Simulation summary

## Pd$_{2}$InTe$_{3}$ (P-3m1, trigonal)
r2SCAN+rVV10 results
ε″ (interband, 3 eV): 10
ε″ (interband, 5 eV): 4.8

## FrK$_{4}$Cl$_{5}$ (Immm, orthorhombic)
r2SCAN+rVV10 results
effective mass of electrons: 0.44 m0

## ScInF6 (R-3), temperature: 100
r2SCAN meta-GGA results
lattice contribution to the thermal conductivity at 100 K, maximized over direction (Boltzmann equation, r2SCAN functional): 14.83 W m⁻¹ K⁻¹
average lattice thermal conductivity κ$_{L}$ at 100 K without isotope scattering (Boltzmann transport equation, r2SCAN): 11.23 W m⁻¹ K⁻¹
four-phonon scattering fraction for heat-carrying modes at 100 K from the Boltzmann transport equation with r2SCAN: 6.6 %
phonon mean free path at 50% cumulative lattice thermal conductivity at 100 K (BTE, r2SCAN): 49.0 nm
lattice contribution to the thermal conductivity along a at 100 K (Boltzmann transport, r2SCAN functional): 9.43 W m⁻¹ K⁻¹
BTE-calculated b-direction phonon thermal conductivity κ$_{ph}$ at 100 K in r2SCAN: 9.43 W m⁻¹ K⁻¹

## Cu$_{3}$Ag (P4/mmm, tetragonal)
r2SCAN meta-GGA results
atomic volume: 12.9 Å3/atom

## Y$_{2}$Pt$_{4}$In$_{3}$Sn (P-4m2, tetragonal)
r2SCAN meta-GGA results
bulk modulus B: 119 GPa

## TiRu2Ge (Fm-3m), +5.4% shear strain between [110] and [001]
rev-vdW-DF2 results
lowest Γ-point phonon frequency excluding acoustic modes (imaginary reported as negative): 177.3 cm^-1

## Tl$_{2}$TiSb$_{2}$Se$_{6}$ (C2/m, monoclinic)
r2SCAN meta-GGA results
E$_{g}$ (r2SCAN, no SOC): 0.62 eV

## ZrSi2CGe2 (Imm2), +3% biaxial strain in the (100) plane, other dimensions held
DFT (PBEsol) results
lowest Γ-point phonon frequency excluding acoustic modes (imaginary reported as negative): 51.29 cm^-1

## Cs$_{2}$(HTe)(SeH) (Pm, monoclinic)
r2SCAN+rVV10 results
electron effective mass at 18° from [101]: 0.44 m0
electron effective mass at 8° from [10−1]: 0.79 m0
effective electron mass in the b direction: 2.0 m0

## Ba4Ir2Ga3 (C2/m)
r2SCAN meta-GGA results
unscreened plasma frequency: 2.53 eV
root mean square (RMS) electron velocity on the Fermi surface: 3.76 ×10⁵ m/s
ρλ: 31.0 ×10⁻¹⁶ Ω m²
smallest intraband plasma frequency: 2.02 eV
maximum plasma frequency: 3.29 eV
best-axis ρλ: 20.2 ×10⁻¹⁶ Ω m²

## MoPt$_{2}$Se$_{4}$Te$_{2}$ (C2/m, monoclinic)
r2SCAN+rVV10 results
bulk modulus B: 46 GPa

## Ba2H3I (P-3m1)
r2SCAN meta-GGA results
Ba-projected ⟨ω$_{ph}$⟩: 83 cm^-1
H-projected ⟨ω$_{ph}$⟩: 719 cm^-1
I-projected ⟨ω$_{ph}$⟩: 66 cm^-1

## La$_{2}$AgBiS$_{5}$ (Pnma, orthorhombic)
r2SCAN with spin–orbit coupling results
spin-orbit-induced spin splitting in the valence band: 0.00 meV
linear-in-k valence-band spin-splitting parameter: 0.00 eV Å
spin splitting of the conduction band: 0.00 meV
spin-splitting coefficient α$_{CB}$: 0.00 eV Å

## NbFe$_{4}$Si$_{2}$ (P4$_{2}$/mnm, tetragonal)
r2SCAN with spin–orbit coupling results
magnetocrystalline anisotropy constant: -1.19 MJ/m³
magnetocrystalline anisotropy energy: -0.17 meV per magnetic atom
spin magnetisation: 1.20 T

## C$_{32}$H$_{28}$Cu$_{2}$N$_{4}$O$_{12}$ (P-1, triclinic)
r2SCAN+rVV10 results
2p-projected electron count per C site in the occupied bands: 2.6
VBM-referenced center of mass of the occupied C 2p partial DOS: -5.33 eV
2p-projected electron count per O site in the occupied bands: 4.8
VBM-referenced center of mass of the occupied O 2p partial DOS: -3.72 eV

## Ge$_{3}$SnO$_{8}$ (C2/m, monoclinic)
r2SCAN meta-GGA results
average nearest-neighbor distance at the 6-coordinate Sn site: 2.034 Å

## C$_{20}$H$_{11}$Cl$_{2}$F$_{3}$N$_{4}$ (P-1, triclinic)
r2SCAN+rVV10 results
atomic volume: 11.6 Å3/atom

## BaSr$_{2}$In (I4/mmm, tetragonal)
HISS results
bulk modulus B: 16 GPa

## CoPt on top of a-HfO$_{2}$
r2SCAN with HSE06 band edges results
remark: a learned potential made the glass; doubtful
hole Schottky barrier: 3.102 eV

## SbSeI (Pnma, orthorhombic)
OFR2 results
heat of formation: -0.33 eV/atom
measured: formation enthalpy = -77.31 kJ/mol (powder, 298 K, electromotive force)

## PtTe (Cmcm)
r2SCAN meta-GGA results
average Bader volume of Pt: 20.8 Å³
average Bader volume of Te: 23.8 Å³

## BaCaY$_{2}$O$_{8}$ (Cm, monoclinic)
DFT (PBEsol) results
mean density of states in a window of roughly ±0.4 eV centred on E$_{F}$: 0.799 states/eV per atom

## Rh$_{2}$GaAl (P4/mmm, tetragonal)
r2SCAN meta-GGA results
bulk modulus B: 216 GPa

## Ba$_{3}$YbTa$_{2}$O$_{9}$ (P-3m1, trigonal)
r2SCAN meta-GGA results
unscreened plasma frequency: 0.55 eV
root mean square (RMS) electron velocity on the Fermi surface: 1.18 ×10⁵ m/s
ρλ: 296 ×10⁻¹⁶ Ω m²
smallest intraband plasma frequency: 0.55 eV
maximum plasma frequency: 0.57 eV
best-axis ρλ: 286 ×10⁻¹⁶ Ω m²

## TlNiFe$_{2}$Cl$_{8}$ (Cm, monoclinic)
HSE06 hybrid DFT results
computed E$_{g}$^dir: 1.52 eV
computed band gap including spin-orbit coupling: 1.48 eV

## Ba$_{3}$BiFe$_{2}$O$_{8}$ (P-3m1, trigonal)
r2SCAN with spin–orbit coupling results
m$_{orb}$(Bi) for M ∥ c: 0.009 μ_B
m$_{orb}$(Bi) for M ∥ a: 0.009 μ_B

## full-Heusler Co$_{2}$MnSn
r2SCAN with spin–orbit coupling results
m$_{orb}$(Co) for M ∥ a: 0.028 μ_B
m$_{orb}$(Mn) for M ∥ a: 0.014 μ_B

## Sr$_{2}$TeBr$_{2}$ (R-3m, rhombohedral), +2.25% uniaxial strain along [0001], other dimensions held
HSE06+D3 results
remark: without LO-TO splitting
maximum zone-center phonon frequency (no LO-TO splitting): 159 cm^-1

## KCd(NO$_{2}$)$_{3}$ (R3, rhombohedral), electron carriers
HSE06 with spin–orbit coupling results
remark: The electrons are so heavy that they may hop rather than move in bands, which the calculation assumes
Seebeck coefficient (1e+18 cm⁻³ doping, 300 K): -824 μV/K
Seebeck coefficient (1e+19 cm⁻³ doping, 300 K): -625 μV/K
Seebeck coefficient (1e+20 cm⁻³ doping, 300 K): -426 μV/K
Seebeck coefficient (1e+21 cm⁻³ doping, 300 K): -225 μV/K

## CaRuIrGa$_{2}$ (P4/nmm, tetragonal)
r2SCAN meta-GGA results
mean-field estimate of the ordering temperature: 694 K
asymptotic Curie temperature: 692 K

## NiCoCm$_{2}$O$_{6}$ (R-3, rhombohedral)
HSE06 hybrid DFT results
computed E$_{g}$^dir: 1.94 eV
computed band gap including spin-orbit coupling: 1.23 eV

## TaCuAl (I4mm, tetragonal)
HSE06 hybrid DFT results
remark: doubtful: it includes the strain energy of another functional's geometry
heat of formation: -0.22 eV/atom